Calculated properties

LaBeC5 [Amm2] by r²SCAN => net moment 0.00 μB/atom
Pd2GeSi [P4/mmm] by PBEsol => lowest optical phonon at the zone centre (negative if imaginary) 55.05 cm⁻¹
NbMoC₂ [P6₃/mmc] by PBE => bulk modulus 319 GPa
YAl3C3 [P63/mmc] by r2SCAN+rVV10 => net moment 0.00 μB/atom
HfFeNi [P-4m2], 2 + 2 superlattice by MACE-MPA-0 (machine-learned potential) => volume 14.1 Å³/atom
MgO [F4̄3m], spin-restricted by r²SCAN => computed least direct gap 4.35 eV; vs measured: MgO (NaCl type, Fm-3m): band gap 8.0 eV
NbW3 [P4/mmm] by PBEsol (remark: without LO-TO splitting) => top optical phonon 262 cm-1
NbVO₃F₃ [C2] by r2SCAN+rVV10 (remark: the magnetic order is undecided) => largest atomic moment 1.51 μB, magnetisation 0.08 T, lead of parallel spins over the best other order 0.0 meV per magnetic atom
ZrPtSe₄ [P2/m], two-dimensional crystal, 2 monolayers by PBE+D3(BJ) (remark: doubtful: the cells may differ in a second way, such as a distortion that only some of them made, so their differences needn't come from the stated change) => cleavage energy 0.18 J/m2
Ac₃AgSnS₇ [P2₁] by HSE06 => computed least direct gap 2.05 eV, density 5.90 g/cm³, energy above competing phases 109 meV/atom
rock salt CrN by r²SCAN => net moment 0.00 μB/atom
rorisite (CaFCl), (001)-plane biaxial strain: -1.5% by LDA => computed band gap 5.36 eV
RbCdSb [P6̄m2] by HSEsol => energy of formation -0.43 eV/atom
GaCrV2O6 [R3], pH: 7 by a Pourbaix diagram (r2SCAN+U, with tabulated energies of ions and oxides) => driving force to decompose in water at pH 7 and 1.23 V 0.46 eV per atom, share of its atoms other than O and H that dissolve or leave as gas at pH 7 and 1.23 V 75 %, volume of the solids with oxygen that it turns into at pH 7 and 1.23 V, over its own 0.3
TiVO₂ [R3̄m] by PBE => net moment 0.29 μB/atom
RbSnBSe₃ [Cm] by r2SCAN+rVV10 => computed band gap 2.20 eV
NiSe [P6₃/mmc], lattice fixed to that of NiS by r²SCAN => density of states within about 0.2 eV of the Fermi level 0.521 states/eV per atom, shear modulus (Hill average) 38.80 GPa, Young's modulus (Hill average) 110.3 GPa, elastic constant C11 297.2 GPa, elastic constant C12 236.6 GPa, elastic constant C13 202.3 GPa
tetragonal AgI [P4/nmm], sheet, 2 layers by PBE+D3(BJ) (remark: doubtful) => height between the outermost atoms 10.27 Å
FeMoF₆ [P2/c] by r2SCAN+U => net moment 0.00 μB/atom
Cu₂ICl [P4̄m2] by PET-OMAD-S (machine-learned potential) => bulk modulus 54 GPa
Nd(OH)₂Cl [P2₁/m] by r²SCAN => density 4.66 g/cm³, energy above competing phases -55 meV/atom
BiMnTeO6 [C2/c] by r2SCAN+U => energy of formation -1.52 eV/atom
HfSb2 [P4/nmm] by r²SCAN => net moment 0.00 μB/atom
K₂NpO₄ [I4/mmm] by r²SCAN => computed least direct gap 1.66 eV
ScAlN₂ [P4̄m2] by PET-OMat-S (machine-learned potential) => energy of formation -1.45 eV/atom
CaMgAsH [P4/nmm] by HSE06 => computed band gap 1.38 eV
HfTi₂GeO₈ [Pmmm] by PBE (remark: doubtful: it includes the strain energy of another functional's geometry) => energy of formation -2.73 eV/atom
PtAuSbTe₃ [P3m1] by r²SCAN => phonon-limited resistivity at 300 K along the best direction 27.95 μΩ cm, ratio of the highest to the lowest resistivity by direction 1.05, phonon-limited resistivity at 77 K by Ziman's formula in r2SCAN 5.98 μΩ cm, rise of the phonon-limited resistivity with temperature at 300 K in r2SCAN 0.34 % per K, Drude lifetime of the electrons at 300 K in r2SCAN 7.0 fs, plasma energy in r2SCAN 4.96 eV
KGdPd₆ [P4/mmm] by r²SCAN => density 9.73 g/cm³, cohesive energy 3.98 eV/atom, states at Fermi level 0.65 per eV per atom
full-Heusler MgPd₂Sb by r2SCAN, for the best-conducting or the mean polarisation => energy of the lowest plasmon for the best-conducting or the mean polarisation 15.87 eV
V₃B₄ [Immm] by r²SCAN => density 5.51 g/cm³, cohesive energy 6.42 eV/atom, states at Fermi level 0.38 per eV per atom; vs measured: density 5.44 g/cm³ (D7b, Mn3B4 type, X-ray density)
Nb₄Se [P4₂/m] by r²SCAN => net moment 0.00 μB/atom